- TlMnSbCl6 (P312, no. 149): r2SCAN + spin-orbit coupling magnetocrystalline anisotropy energy 0.0075 meV per magnetic atom
- Ba2Ir2Ga2B(001) surface (C2/m, no. 12), Ba termination above Ga: r2SCAN directionally averaged tensile surface stress 0.4 N/m
- YSc2GaC (P4/mmm): MACE-MPA-0 (machine-learned potential) Hill-averaged shear modulus G_H 72.83 GPa, Hill-averaged Young's modulus 173.4 GPa, elastic constant C11 200.0 GPa, elastic constant C12 54.57 GPa, elastic constant C13 37.33 GPa, elastic constant C33 183.3 GPa
- MgNiPuO6 (C2/c, no. 15): r2SCAN+U magnetic moment 0.00 μ_B/atom
- V2C (Pbcn): phonons alone in r2SCAN, at 300 K electron MFP at room temperature (r²SCAN, incl. SOC correction if any) 4.4 nm, resistivity due to electron-phonon scattering at room temperature 49.98 uOhm cm
- orthorhombic Sr2Ge (Pnma), (100) surface, ending in Sr over Sr, from the bulk band edges: HSE06 E_vac − E_CBM 1.52 eV
- TiNbSn (Cmcm): r2SCAN size of the Nb NMR quadrupolar coupling C_Q 46.4 MHz, highest ν_NQR(Nb) 7.74 MHz, tin electric field gradient (V_zz) 5.16 ×10²¹ V/m², η of the EFG at Sn 0.70
- In4(P2S6)3 (P2_1/c, no. 14): PBE E_form -0.37 eV atom⁻¹
- TiOCl (Pmmn, no. 59): rev-vdW-DF2 magnetic moment 0.00 μ_B/atom
- Ca4Ir8As7 (P2_1/m, no. 11), iridium-193 Mössbauer spectra: r2SCAN average isomer shift relative to Ir metal -0.58 mm/s
- Al2Y (I4/mmm), on the lattice of Mg2Y: HSE06 calculated energy gap 0.00 eV; vs experiment: unstrained Al2Y (Fd-3m): band gap = 0 eV (a metal, no gap)
- La3CoBi (Pm, no. 6): r2SCAN+rVV10 magnetic moment 0.00 μ_B/atom